Computed values

Ca2Mg3Ag2 (C2/m, No. 12)
functional: r²SCAN
remark: metallic, and in good metals electrons carry most of the heat
bulk over shear modulus: 1.96
longitudinal sound speed: 4.39 km/s
transverse sound speed: 2.42 km/s
mean sound speed: 2.70 km/s
Debye temperature: 276 K
minimum lattice thermal conductivity: 0.61 W/(m K)

MgNbPt6 (P4/mmm)
functional: r²SCAN
remark: metallic, and in good metals electrons carry most of the heat
bulk over shear modulus: 2.31
longitudinal sound speed: 4.61 km/s
transverse sound speed: 2.42 km/s
mean sound speed: 2.70 km/s
Debye temperature: 324 K
minimum lattice thermal conductivity: 0.85 W/(m K)

Ba2MgAu6Al (R-3m)
functional: r²SCAN
remark: metallic, and in good metals electrons carry most of the heat
bulk over shear modulus: 3.85
longitudinal sound speed: 2.89 km/s
transverse sound speed: 1.27 km/s
mean sound speed: 1.43 km/s
Debye temperature: 146 K
minimum lattice thermal conductivity: 0.35 W/(m K)

CoSbS (P2_13, No. 198)
functional: r²SCAN
bulk over shear modulus: 1.28
longitudinal sound speed: 5.84 km/s
transverse sound speed: 3.61 km/s
mean sound speed: 3.98 km/s
Debye temperature: 466 K
minimum lattice thermal conductivity: 1.1 W/(m K)
experimental value: CoSbS (orthorhombic Pbca): Debye temperature = 426 K (single crystal, calorimetric, heat capacity); CoSbS (phase not stated): longitudinal speed of sound = 5878 m/s (ultrasonic), transverse speed of sound = 3.542 km/s (ultrasonic)